First-principles data

Crystal	Symmetry	Case	lab value	Theory	Remark	Result
Pd3Ge	No. 71	-	-	r²SCAN	-	resistivity × MFP, worst axis 10.8 ×10⁻¹⁶ Ω m²
In2Se3-oct on arsenene	-	-	-	HSE06 with r2SCAN's spin-orbit shift	-	calculated band gap Eg of arsenene 2.12 eV; calculated band gap Eg of In2Se3-oct 1.50 eV
HfNi3	Pmmn	-	HfNi3 (P63/mmc): formation enthalpy = -200 kJ/mol	AM05	-	E_form -0.49 eV/atom
UGeTe4	No. 36	-	-	r2SCAN+rVV10	-	energy above the convex hull 31 meV per atom; cohesive energy (E_coh) 3.88 eV/atom; density ρ 7.03 g/cm3; formation enthalpy with spin-orbit coupling -0.521 eV/atom
FrLiMnSe2	No. 119	-	-	r2SCAN+rVV10	-	V/N 27.0 A^3/atom
SnGeP2	Ima2	-	-	r²SCAN	-	main component Vzz of the EFG tensor at Sn -3.22 ×10²¹ V/m²; η of the EFG at Sn 0.19; main component Vzz of the EFG tensor at Ge -3.46 ×10²¹ V/m²; η of the EFG at Ge 0.15; size of the Ge NMR quadrupolar coupling CQ 16.4 MHz; highest ν_NQR(Ge) 2.72 MHz
barium yttrium tantalate	No. 12	-	-	mTASK	doubtful	conduction-band effective mass 0.70 m0
rock-salt indium mononitride	-	-	-	r2SCAN with spin–orbit coupling	The undoped crystal's own electrons and holes change the coefficient by 10 μV/K or more up to 10¹⁹ per cm³ at 600 K and up to 10²⁰ at 900 K, and the second set's often at heavier doping and lower temperature too. Those values, of which some even have their sign reversed, hang on the gap, and on giving electrons and holes the same relaxation time. r2SCAN usually makes a gap too narrow. HSE06 gives these bands a gap of 0.96 eV	undoped electrical conductivity over relaxation time at room temperature 0.0024 ×10¹⁸ per Ω m s; undoped electrical conductivity over relaxation time at 600 K 0.31 ×10¹⁸ per Ω m s; undoped electrical conductivity over relaxation time at 900 K 1.7 ×10¹⁸ per Ω m s
MgLa3Al2	P4/mmm	-	-	PBEsol	without LO-TO splitting	top zone-centre optical mode 206 cm⁻¹
(110)-oriented BaCaAu2 surface	No. 225	10.7 Å thick	-	LDA	-	surface energy 0.70 J m-2
Rb2CuAuCl2Br4	No. 139	under 0.5 GPa pressure	-	r²SCAN	-	calculated smallest valence-to-conduction band gap at the same k-point 0.433 eV
RbNaLiBr3	No. 12	-	-	r2SCAN+rVV10	-	calculated minimum direct band gap 4.73 eV